Calculated properties

When Y₄CBiSb (space group Cmcm) is calculated with r²SCAN+rVV10, the E_above_hull is 27 meV per atom, the atomization energy per atom is 5.25 eV per atom, the density of states at the Fermi energy is 0.72 per eV per atom, the γ_band is 11.83 mJ/(mol K²), the density ρ is 6.41 g/cm3 and the spin-orbit-corrected formation energy per atom is -0.896 eV per atom.
When thallium gallium diselenide (TlGaSe2) (space group I4̄m2) is calculated with a learned potential, harmonic, on a structure that the potential relaxed and DFT didn't, the ω_upper/ω_lower of the lowest phonon gap (MLIP, 1 if none) is 1.22, the MLIP zero-point energy E_ZPE is 22.7 meV per atom and the MLIP vibrational entropy S_vib at 298 K is 176.8 J/(mol K).
We ran r²SCAN on CuIrCaGe₂ (space group I4̄m2) and found that its E_above_hull is 76 meV per atom, its atomization energy per atom is 4.67 eV per atom, its density of states at the Fermi energy is 0.41 per eV per atom, its γ_band is 4.75 mJ/(mol K²), its density ρ is 8.27 g/cm3 and its spin-orbit-corrected formation energy per atom is -0.493 eV per atom.
When V₃Te₄Se₂ (space group P3m1) is calculated with PBEsol+DMFT, the γ is 64.782 mJ/(mol K²).
When ordered Hf₀.₅Zr₁.₅Sb (space group P4̄m2) is calculated with r²SCAN, the E_above_hull is 14 meV per atom, the atomization energy per atom is 5.44 eV per atom, the density of states at the Fermi energy is 0.59 per eV per atom, the γ_band is 4.20 mJ/(mol K²), the density ρ is 8.57 g/cm3 and the spin-orbit-corrected formation energy per atom is -0.683 eV per atom.
When AuSrP (space group P6̄m2) is calculated with r²SCAN, the S_298.15 is 118.41 J/(mol K).
When YZr2Sn (space group Cmcm) is calculated with r²SCAN, harmonic, the r2SCAN ratio of the top to the bottom of the first phonon gap (1 if gapless) is 1, the r2SCAN ZPE is 24.9 meV per atom and the entropy of lattice vibrations at 298 K at the r2SCAN level is 150.0 J/(mol K).
We ran PBEsol+DMFT on 1T-NbSe2 (space group P-3m1) and found that its γ is 4.752 mJ/(mol K²). Measurements on NbSe2 (P63/mmc) find a Sommerfeld coefficient of 19.08 mJ/(mol K²) (from 0.6 to 10 K, by relaxation calorimetry, on a single crystal).
When Mo₅VB₄ (space group P4/m) is calculated with r²SCAN, the E_above_hull is 13 meV per atom, the atomization energy per atom is 6.27 eV per atom, the density of states at the Fermi energy is 0.44 per eV per atom, the γ_band is 10.4 mJ/(mol K²) and the density ρ is 8.61 g/cm3.
We ran PBEsol+DMFT on NbCo2B2 (space group I4/mmm) and found that its γ is 8.780 mJ/(mol K²).
We ran r²SCAN on Chevrel phase Mo₆InSe₈ and found that its E_above_hull is 32 meV per atom, its atomization energy per atom is 4.34 eV per atom, its density of states at the Fermi energy is 0.63 per eV per atom, its γ_band is 22.2 mJ/(mol K²) and its density ρ is 6.74 g/cm3.
We ran PBEsol+DMFT on FeNi3Si2 (space group P-6m2) and found that its γ is 16.158 mJ/(mol K²).
When Au₂Al:Pd,Ga (2 Pd_Au per 16 Au sites, 2 Ga_Al per 8 Al sites) is calculated with r²SCAN, the excess volume relative to the pure elements is -4.33 %, the ΔHf is -0.339 eV/atom and the ΔE vs. competing phases is 0.023 eV/atom.
When yttrium oxyorthogermanate (Y2GeO5) (space group P2₁/c) is calculated with r²SCAN, the heat capacity Cv at 50 K is 20.8 J/(mol K), the heat capacity Cv at 100 K is 64.0 J/(mol K), the heat capacity Cv at 200 K is 122.4 J/(mol K), the heat capacity Cv at 298 K is 152.8 J/(mol K), the heat capacity Cv at 600 K is 184.8 J/(mol K) and the heat capacity Cv at 1000 K is 193.6 J/(mol K).
We ran r²SCAN, harmonic on Ni₂₈Nb₄Ta₅ (space group C2/m) and found that its r2SCAN ratio of the top to the bottom of the first phonon gap (1 if gapless) is 1, its r2SCAN ZPE is 35.2 meV per atom, its entropy of lattice vibrations at 298 K at the r2SCAN level is 1080 J/(mol K) and its CV per unit volume at 298 K (r²SCAN, harmonic) is 3.21 MJ/(m³·K).
When the (110) surface of RhZn (space group Pm-3m) (10.5 Å film) is calculated with PBEsol+DMFT, the γ is 3.352 mJ/(mol K²).